First-principles data

crystal & space group & experiment & method & remark & result \\
\hline
KNdPdO3 & C2/m & - & DFT-HSE06 & 4f levels left out & calculated direct band gap 2.68 eV \\
Au$_{2}$Ba$_{3}$F$_{4}$ & I4/mmm & - & DFT-HSE06 & - & calculated direct band gap 2.23 eV \\
SrGaSnH & P3m1 & - & DFT-HSE06 & - & calculated direct band gap 1.21 eV \\
ordered NiSb$_{0.5}$P$_{1.5}$ & Pc & - & DFT-HSE06 & - & calculated direct band gap 1.18 eV \\
PbRbF$_{3}$ & R3c & - & DFT-HSE06 & - & calculated direct band gap 5.51 eV; density ρ 5.42 g/cm3; decomposition energy (negative if stable) -20 meV per atom \\
CdBiO$_{2}$I & C2/m & CdBiO2I (alloy, I4/mmm): band gap = 2.52 eV (nanostructure, optical absorption edge) & DFT-PBE & - & calculated direct band gap 1.47 eV \\
ordered Mg$_{0.5}$Zn$_{0.5}$PtO$_{3}$ & R3 & - & DFT-HSE06 & - & calculated direct band gap 3.72 eV \\
cubic Cs$_{3}$Sb & - & density = 4.4 g/cm³ (cubic); Cs3Sb (alloy, Fd-3m): band gap = 1.6 eV (300 K) & HSEsol & - & calculated direct band gap 1.69 eV; density ρ 4.67 g/cm3; decomposition energy (negative if stable) 9 meV per atom \\
Tl$_{2}$Li$_{2}$SiO$_{4}$ & P2$_{1}$ & - & DFT-HSE06 & - & calculated direct band gap 2.49 eV \\
AuTe2Cl & Cmcm & - & DFT-HSE06 & - & calculated direct band gap 0.80 eV \\
NaCaScF6 & P-3 & - & DFT-HSE06 & - & calculated direct band gap 8.68 eV \\
UAl$_{2}$O$_{6}$ & C2/m & - & DFT-r2SCAN & - & calculated direct band gap 2.05 eV \\
CuAgF$_{6}$ & R$\bar{3}$ & - & HSE06+D3 & - & calculated direct band gap 3.07 eV; density ρ 4.85 g/cm3 \\
SnCaRa & Pnma & - & DFT-HSE06 & - & calculated direct band gap 0.72 eV \\
SeBr$_{4}$ & I$\bar{4}$3m & - & DFT-HSE06 & - & calculated direct band gap 3.12 eV \\
MgOHCl & R3m & - & DFT-HSE06 & - & calculated direct band gap 5.80 eV \\